hexagonal Ca3ZnAl3Ge2 (P-62m, hexagonal) by PET-OMat-S (machine-learned potential) → ΔEf -0.47 eV/atom
zinc-blende ZnSe, diffusion of interstitial beryllium, q = +2 by RPA+ on HSE06's orbitals (remark: this method missed its lab check) → migration energy Em for 3D transport 1.13 eV
K2NaPuF8 (I4/mmm) by DFT-r2SCAN → dNN(Pu–F) 2.18 Å, dNN(Na–F) 2.48 Å, dNN(K–F) 2.65 Å
Nb5VSn2 (P-4m2) by r2SCAN + spin-orbit coupling → vanadium orbital moment m_orb for S ∥ c -0.033 Bohr magnetons, V orbital magnetic moment (spin quantization axis along a) -0.046 Bohr magnetons
rhombohedral Rh2Sn3S3 (R-3, rhombohedral) by r2SCAN's bands fitted to HSE06's (with spin-orbit coupling) → bandgap of the input band structure (HSE06 with SOC) 1.01 eV
orthorhombic Zn2Sn2SSe2Te (Pmm2, orthorhombic) by DFT-r2SCAN → minimum optical phonon frequency ω_min at the Γ point (imaginary modes negative) -116.2 cm⁻¹
LaAg4Zn8 (I4/mmm) by DFT-r2SCAN → ρλ figure of merit along the worst transport axis 13.7 ×10⁻¹⁶ Ω m²
monoclinic SeS2 (C2, monoclinic), CB electrons by HSE06 + spin-orbit coupling → peak relaxation-time-normalized power factor at 300 K 15 ×10¹⁰ W/(m K² s), peak relaxation-time-normalized power factor at 600 K 45 ×10¹⁰ W/(m K² s), peak relaxation-time-normalized power factor at 900 K 71 ×10¹⁰ W/(m K² s)
TiW(110) [bcc (110)] on a cubic ZnS(110) substrate by r2SCAN+rVV10 (remark: this method failed a lab check: work of separation) → work of interfacial separation 2.52 J m⁻²
Mg5NiAg (P4/mmm) by DFT-r2SCAN → ΔEf -0.04 eV/atom
monoclinic CaAl2O4 (P21/c, monoclinic), N_O center, site 4e, (x, y, z) = (0.21, 0.07, 0.04), μ limit with the lowest defect E_form by r2SCAN with HSE06 band edges → E_form at the VBM (q = +2) 0.21 eV, E_form at the VBM (q = 0) 2.41 eV, E_form at the VBM (q = -1) 5.45 eV
trigonal LiNiBi2(10-12) surface (P-3m1, trigonal), spin polarisation off by DFT-r2SCAN → work function Φ 4.00 eV
orthorhombic RbPmF4 (Pnma, orthorhombic) by DFT-r2SCAN → hole effective mass along the b axis 11 m_e, hole mass along the a-axis 14 m_e
ottemannite Sn2S3 (Pnma) by BLYP (remark: it relaxed far from the starting structure) → ΔEf -0.36 eV/atom; vs lab value: formation enthalpy -254 kJ/mol (at 298 K, by Knudsen effusion)
AcScTeO6 (P312) by DFT-PBEsol → static dielectric constant 14.3
R-3m Y2C(0001) on F-43m YPtSb(110) by r2SCAN+rVV10 → shortest distance across the interface 2.78 Å, interfacial dipole shift 0.23 eV